We ran r2SCAN on AgAuC4N4 (P2/c) and found that its field gradient Vzz (Ag) is -8.19 ×10²¹ V/m² and its field gradient's asymmetry (Ag) is 0.50.

When SrZnOTe (P63mc) (+1.5% biaxial strain in the (10-10) plane) is calculated with HSE06, the theoretical smallest direct gap is 2.691 eV.

We ran r²SCAN+rVV10 on OsRb2O3 (P63/m) and found that its nearest neighbours (Os–O) is 1.78 Å and its nearest neighbours (Rb–O) is 2.84 Å.

When Ba2Sb3AsP2 (P1) is calculated with r2SCAN, the volume is 31.3 Å³/atom.

We ran r2SCAN on AuNiY2C (P4/mmm) and found that its absorption of a small sphere in water (400 to 700 nm) is 22 μm²/μm³ and its absorption of a small sphere in water (700 to 1350 nm) is 7.6 μm²/μm³.

When the (120) surface plane of HgBaSe2 (Pmc21) is calculated with r²SCAN+rVV10, the surface ionization energy is 4.52 eV.

We ran r2SCAN on Ru3W (P-6m2) (T/K = 300) (remark: metallic, and in good metals electrons carry most of the heat; the lattice part leaves out scattering by electrons, so may be too high) and found that its electronic thermal conductivity by Wiedemann Franz at 300 K is 40 W/(m K), its lattice thermal conductivity (a) is 22 W/(m K), its lattice thermal conductivity (b) is 22 W/(m K) and its lattice thermal conductivity (c) is 9.8 W/(m K).

When the (10-10) surface plane of NiIr (R-3m) (thickness t = 5.3 Å) is calculated with r2SCAN, the density of states within about 0.2 eV of the Fermi level is 1.231 states/eV per atom, the spin polarisation near the Fermi level is -28.14 % and the largest spin moment on one atom is 0.968 μB.

When corundum-type Nb2Mg4O9 is calculated with PBEsol, the electronic permittivity is 4.09.

When AlGd3O6 (Cmc21) is calculated with r²SCAN+rVV10, the volume is 13.5 Å³/atom.

We ran r2SCAN on Pd2CuAu2 (C2/m) and found that its permittivity at 633 nm (ε1) is -8.2 and its permittivity at 633 nm (ε2) is 17.

When ZnKSbSe3 (P21/m) is calculated with r²SCAN+rVV10, the energy above hull is 34 meV/atom, the cohesive energy is 3.04 eV/atom, the density is 4.41 g/cm³ and the formation energy with spin-orbit coupling is -0.780 eV/atom.

We ran HSE06+D3(BJ) on SO2 (P212121) (pressure: 2 GPa) and found that its lowest optical phonon at the zone centre (negative if imaginary) is 68.60 cm⁻¹.

When Cu3BiCs2F11 (Cm) is calculated with r²SCAN+U, the theoretical least direct gap is 2.70 eV.

We ran r²SCAN with HSE06 band edges on Vac_N in ordered Ga0.75Al0.25N (Pm) (Wyckoff position 1a (0.88, 0, 0.67)) (remark: further charges may be stable) and found that its emission width at 300 K (hole capture at charge 0) is 0.50 eV.

We ran GFN1-xTB (tight binding) on Al2GaP3 (P3m1) and found that its volume is 21.8 Å³/atom.

We ran HSE06 on BaSWO6 (P3) and found that its theoretical smallest direct gap is 4.666 eV.

We ran r²SCAN with spin–orbit coupling on Tl3SbBr6 (P42/m) and found that its r2SCAN gap with the coupling is 1.98 eV.

We ran r2SCAN on Ga5ZnSc2 (Pbam) and found that its field gradient Vzz (Sc) is -0.05 ×10²¹ V/m², its field gradient's asymmetry (Sc) is 0.50, its quadrupole coupling size (Sc) is 0.289 MHz, its highest NQR line (Sc) is 0.060 MHz, its field gradient Vzz (Zn) is 2.76 ×10²¹ V/m² and its field gradient's asymmetry (Zn) is 0.12.

When electrons in orthorhombic ZnSiN2 (Pna21) is calculated with r²SCAN with spin–orbit coupling, the highest power factor over relaxation time (300 K) is 2.4 ×10¹⁰ W/(m K² s), the highest power factor over relaxation time (600 K) is 6.6 ×10¹⁰ W/(m K² s) and the highest power factor over relaxation time (900 K) is 12 ×10¹⁰ W/(m K² s).

When CrPdS2 (P63/mmc) is calculated with r2SCAN, the Curie Weiss temperature is -1100 K.

We ran SOGGA on Sc6ZnHg2Al3 (Cmmm) and found that its density of states within about 0.4 eV of the Fermi level is 0.690 states/eV per atom and its energy of mixing from Sc2ZnAl and Sc2HgAl in the P4/mmm structure is 5.672 meV/atom.

When holes in Pd(AsF6)2 (P-1) is calculated with r²SCAN with spin–orbit coupling (remark: The undoped crystal's own electrons and holes change the coefficient by 10 μV/K or more up to 10¹⁹ per cm³ at 600 K and up to 10²⁰ at 900 K, and the second set's often at heavier doping and lower temperature too. Those values, of which some even have their sign reversed, hang on the gap, and on giving electrons and holes the same relaxation time. r2SCAN usually makes a gap too narrow. HSE06 gives these bands a gap of 2.97 eV; The holes are so heavy that they may hop rather than move in bands, which the calculation assumes), the Seebeck coefficient at 300 K (doping 1e+18 per cm³) is 799 μV/K, the Seebeck coefficient at 300 K (doping 1e+19 per cm³) is 600 μV/K, the Seebeck coefficient at 300 K (doping 1e+20 per cm³) is 401 μV/K and the Seebeck coefficient at 300 K (doping 1e+21 per cm³) is 196 μV/K.

Measurements on MgGeO3 (R-3) find a density of 4.97 g/cm³ (ilmenite). Measurements on MgGeO3 (Pbca) find an optical gap of 5.68 eV (polycrystal, 295 K, diffuse reflectance). When ilmenite-type MgGeO3 is calculated with r²SCANh, the theoretical least direct gap is 6.06 eV, the theoretical band gap with spin-orbit coupling is 5.92 eV, the density is 5.01 g/cm³ and the energy above competing phases is 9 meV/atom.